Calculated properties

| Compound | Symmetry | Case | Method | Theoretical band gap [eV] | measured |
|---|---|---|---|---|---|
| O3-NaCoO2 | - | +1% equibiaxial strain in (0001), other strain components zero | LDA | 0.78 | - |
| Ce2ReIr3 | P63/mmc, no. 194 | - | PBE | 0.00 | - |
| Fr2CeI4Br2 | Imm2, no. 44 | - | HSE06 | 1.80 | - |
| zinc-blende CdTe | F-43m, no. 216 | +1.5% equibiaxial strain in (001), other strain components zero | PW91 | 0.58 | unstrained CdTe (F-43m): band gap = 1.45 eV (bulk) |
| CuHgSeBr | Pmma, no. 51 | - | HSE06 | 1.82 | - |
| In2GaAlAs4 | P-42m, no. 111 | - | r²SCAN+rVV10 | 0.77 | - |
| cubic BAs | F-43m | - | DD-r²SCANH with spin-orbit coupling | 1.81 | band gap = 1.82 eV (cubic (zinc blende), single crystal, 300 K, UV-visible absorption) |
| Sr2PdC3 | P3m1, no. 156 | - | r2SCAN | 0.00 | - |
| CaMgAgN | F-43m | on the lattice of BaMgAgN | PBEsol | 0.00 | - |
| Lu3Ta2N5 | R-3m, no. 166 | - | HSE06 | 0.00 | - |
| In2GaN3 | Immm, no. 71 | - | PBEsol | 0.32 | - |
| MgZnSe2 | P3m1, no. 156 | - | PBE | 1.55 | - |